Computed values

orthorhombic Sr2Fe2F10·H2O [Cmce]
functional: harmonic phonons (r2SCAN+U, with PBEsol+U's Born charges)
mean phonon wavenumber at the r²SCAN+U level: 436 cm^-1
highest lattice vibrational frequency from r2SCAN with a Hubbard U correction: 3377 cm^-1
zero-point energy (r2SCAN+U): 81.0 meV per atom
harmonic lattice specific heat at T = 298 K at the r²SCAN+U level: 332 J/(mol K)

monoclinic TlMnF4·H2O [C2/c]
functional: harmonic phonons (r2SCAN+U, with PBEsol+U's Born charges)
mean phonon wavenumber at the r²SCAN+U level: 577 cm^-1
highest lattice vibrational frequency from r2SCAN with a Hubbard U correction: 3627 cm^-1
zero-point energy (r2SCAN+U): 107.3 meV per atom
harmonic lattice specific heat at T = 298 K at the r²SCAN+U level: 163.8 J/(mol K)

MnAs2O6 [P-31m]
functional: harmonic phonons (r2SCAN+U, with PBE+U's Born charges)
mean phonon wavenumber at the r²SCAN+U level: 434 cm^-1
highest lattice vibrational frequency from r2SCAN with a Hubbard U correction: 776 cm^-1
zero-point energy (r2SCAN+U): 80.8 meV per atom
harmonic lattice specific heat at T = 298 K at the r²SCAN+U level: 154.8 J/(mol K)

hexagonal FeInO3
functional: harmonic phonons (r2SCAN+U, with PBE+U's Born charges)
mean phonon wavenumber at the r²SCAN+U level: 346 cm^-1
highest lattice vibrational frequency from r2SCAN with a Hubbard U correction: 670 cm^-1
zero-point energy (r2SCAN+U): 64.4 meV per atom
harmonic lattice specific heat at T = 298 K at the r²SCAN+U level: 97.0 J/(mol K)

CaV3O7 [Pnma]
functional: harmonic phonons (r2SCAN+U, with PBEsol+U's Born charges)
mean phonon wavenumber at the r²SCAN+U level: 402 cm^-1
highest lattice vibrational frequency from r2SCAN with a Hubbard U correction: 1071 cm^-1
zero-point energy (r2SCAN+U): 74.7 meV per atom
harmonic lattice specific heat at T = 298 K at the r²SCAN+U level: 200 J/(mol K)

layered perovskite Sr2VO4
functional: harmonic phonons (r2SCAN+U, with PBE+U's Born charges)
mean phonon wavenumber at the r²SCAN+U level: 300 cm^-1
highest lattice vibrational frequency from r2SCAN with a Hubbard U correction: 773 cm^-1
zero-point energy (r2SCAN+U): 55.9 meV per atom
harmonic lattice specific heat at T = 298 K at the r²SCAN+U level: 143.5 J/(mol K)
experiment: heat capacity = 158 J/(mol K) (280.4 K, quoted from the authors' unpublished work)